First-principles data

Q: What does r2SCAN give for RuO2 in P42/mnm?
A: The a-axis length is 4.480 Å, the c-axis lattice parameter is 3.106 Å, the volumetric mass density is 7.087 g/cm3, the mean distance to the closest neighbouring atom is 1.935 Å, the shortest Ru–X distance (X in the first shell) is 1.935 Å and the distance from Ru to its farthest first-shell neighbor is 1.983 Å.
As measured, it has a = 4.51, c = 3.11 Å (tetragonal) and a density of 6.97 g/cm³ (tetragonal, relative density).

Q: What does r2SCAN give for RuCoNi2Si8 in P4/mmm?
A: The a-axis length is 5.452 Å, the c-axis lattice parameter is 5.366 Å, the volumetric mass density is 5.228 g/cm3 and the mean distance to the closest neighbouring atom is 2.323 Å.

Q: What does HSE06 give for Mo1 O3 Y1 in No. 62 (+2.4% uniaxial strain parallel to [001]) (remark: not the ground state)?
A: The a-axis length is 5.718 Å, the b lattice parameter is 7.779 Å, the c-axis lattice parameter is 5.525 Å, the volumetric mass density is 6.293 g/cm3, the mean distance to the closest neighbouring atom is 2.135 Å and the shortest Y–X distance (X in the first shell) is 2.236 Å.

Task: estimate the revTPSS result for anti-NiAs-type chromium monohydride.
Answer: a-axis length 2.653 Å and c-axis lattice parameter 4.320 Å
In experiments on it, a = 2.719, c = 4.433 Å (powder, 8 K, neutron diffraction).

Task: estimate the B3LYP result for gamma′-trinickel aluminide.
Answer: a-axis length 3.575 Å
Experimentally, it has a = 3.572 Å (AuCu3 I type (L1_2)).

Task: estimate the PBEsol result for Al1 Co1 Ni1 in No. 107 (remark: doubtful).
Answer: a-axis length 2.765 Å and c-axis lattice parameter 8.746 Å

Task: estimate the PBEsol result for Fe6 Ni2 Pt1 in No. 164.
Answer: a-axis length 2.559 Å, c-axis lattice parameter 18.69 Å, volumetric mass density 10.15 g/cm3 and mean distance to the closest neighbouring atom 2.504 Å

Q: What does r2SCAN+D3(BJ) give for ZrNb2Te6 in C2/m?
A: The a-axis length is 14.90 Å, the b lattice parameter is 3.705 Å, the c-axis lattice parameter is 9.489 Å, the volumetric mass density is 6.973 g/cm3, the mean distance to the closest neighbouring atom is 2.770 Å and the interaxial angle β in the conventional cell is 108.6 deg.

Task: estimate the rVV10 result for B11 TiAg in No. 129.
Answer: a-axis length 2.928 Å and c-axis lattice parameter 8.241 Å
Experimentally, it has a = 2.903 Å.

Q: What does PBEsol give for a sheet of HfPt3Se8?
A: The a-axis length is 3.706 Å, the b lattice parameter is 12.40 Å and the thickness excluding van der Waals radii is 3.183 Å.

Task: estimate the r2SCAN result for Ag1 Te2 Zn1 in No. 122 (-1.5% uniaxial strain parallel to [110]).
Answer: a-axis length 6.229 Å, c-axis lattice parameter 12.22 Å, volumetric mass density 6.002 g/cm3, mean distance to the closest neighbouring atom 2.654 Å, shortest Te–X distance (X in the first shell) 2.628 Å and distance from Te to its farthest first-shell neighbor 2.734 Å

Task: estimate the r2SCAN result for BeCdPb2As4 in C2.
Answer: a-axis length 8.381 Å, b lattice parameter 12.08 Å, c-axis lattice parameter 5.928 Å, volumetric mass density 6.537 g/cm3, mean distance to the closest neighbouring atom 2.439 Å and mean Pb–neighbor distance (4 nearest neighbors) 2.731 Å

Task: estimate the r2SCAN+D3(BJ) result for ordered W0.25Mo0.75S0.25Se1.75 in No. 156 (6 GPa).
Answer: a-axis length 3.227 Å, c-axis lattice parameter 24.47 Å, volumetric mass density 7.951 g/cm3, mean distance to the closest neighbouring atom 2.484 Å, shortest S–X distance (X in the first shell) 2.397 Å and distance from S to its farthest first-shell neighbor 2.397 Å

Q: What does r2SCAN give for Ge12Si19Sb in Cm?
A: The a-axis length is 13.62 Å, the b lattice parameter is 7.844 Å and the c-axis lattice parameter is 13.60 Å.

Q: What does HSE06 give for AlSiO3 in P-31m (+0.5% biaxial strain in the (0001) plane)?
A: The a-axis length is 4.733 Å, the c-axis lattice parameter is 5.569 Å, the volumetric mass density is 3.168 g/cm3, the mean distance to the closest neighbouring atom is 1.710 Å, the shortest O–X distance (X in the first shell) is 1.663 Å and the distance from O to its farthest first-shell neighbor is 1.663 Å.

Q: What does PBEsol give for LaAgAuGa2 in P4/nmm?
A: The a-axis length is 4.422 Å, the c-axis lattice parameter is 10.45 Å, the volumetric mass density is 9.481 g/cm3 and the mean distance to the closest neighbouring atom is 2.710 Å.